Calculated properties

Q: What does DFT-HSE06 give for Na2BaSi2O6 (space group P21)?
A: The computed band gap is 6.16 eV.

Task: estimate the DFT-HSE06 result for Ca2CoPtN (space group P4/mmm, No. 123).
Answer: computed band gap 0.00 eV

Task: estimate the DFT-HSE06 result for C6H6N2S (space group P21/c).
Answer: computed band gap 3.33 eV

Q: What does PBEsol+DMFT give for Mo2RuCo5 (space group Amm2)?
A: The computed band gap is 0.00 eV.

Task: estimate the DFT-HSE06 result for Mo2Si (space group P-31m, No. 162).
Answer: computed band gap 0.00 eV

Q: What does DFT-HSE06 give for a random alloy of B0.969Al0.031As (space group F-43m)?
A: The computed band gap is 1.81 eV.

Q: What does DFT (LDA) give for Lu2SSe2 (space group Immm, No. 71) (-2% strain applied along the [001] axis)?
A: The computed band gap is 0.76 eV.

Q: What does HSE12 give for CsMg2Pb2As3 (space group Pmmm)?
A: The computed band gap is 0.00 eV.

Task: estimate the DFT-HSE06 result for D022 NbPd3 (space group I4/mmm, No. 139) ((110) biaxial strain, ε = -1.5%).
Answer: computed band gap 0.00 eV

Task: estimate the DFT-r2SCAN result for A15 Ta3Sb.
Answer: computed band gap 0.00 eV
In the lab, it shows a band gap of 0 eV (A15, a metal, no gap).

Task: estimate the DFT-HSE06 result for RbBa2P5O15 (space group Pc, No. 7).
Answer: computed band gap 7.12 eV

Task: estimate the DFT-HSE06 result for Cu2CdSnSe2S2 (space group C2).
Answer: computed band gap 0.85 eV

Q: What does DFT-HSE06 give for Rb4RhO5 (space group I4, No. 79)?
A: The computed band gap is 2.09 eV.

Task: estimate the DFT-HSE06 result for Tl2PdAs4Se6S2 (space group P-1, No. 2).
Answer: computed band gap 1.49 eV

Task: estimate the DFT-HSE06 result for Zr4ZnGaC2 (space group P-6m2, No. 187).
Answer: computed band gap 0.00 eV

Task: estimate the DFT-HSE06 result for TeSO6 (space group R-3, No. 148).
Answer: computed band gap 3.04 eV

Task: estimate the HISS+SOC result for cubic antiperovskite Sr3SiO (space group Pm-3m, No. 221).
Answer: computed band gap 0.42 eV
Experimentally, Sr3SiO (Pnma) has an optical gap of 0.84 eV (from a Tauc plot for a direct gap, at room temperature, by diffuse reflectance, on a pressed powder).

Q: What does DFT-HSE06 give for C18H13N3O3 (space group P-1, No. 2)?
A: The computed band gap is 1.83 eV.

Q: What does DFT-HSE06 give for AuInS2 (space group P42/m, No. 84) ((001) biaxial strain, ε = +1%)?
A: The computed band gap is 3.73 eV.

Q: What does HSE12s give for TaVGa (space group Imma, No. 74) ((100) biaxial strain, ε = -0.5%)?
A: The computed band gap is 0.00 eV.

Task: estimate the DFT-HSE06 result for ScPd2Si2 (space group I4/mmm).
Answer: computed band gap 0.00 eV

Q: What does DFT-HSE06 give for a chemically disordered alloy of Sn0.5Mo0.5O2 (space group P42/mnm, No. 136)?
A: The computed band gap is 1.08 eV.

Q: What does DFT-r2SCAN give for Gd3Os (space group Pnma, No. 62)?
A: The computed band gap is 0.00 eV.

Task: estimate the r2SCAN+U result for trirutile LiFe2F6 (space group P42nm, No. 102).
Answer: computed band gap 0.95 eV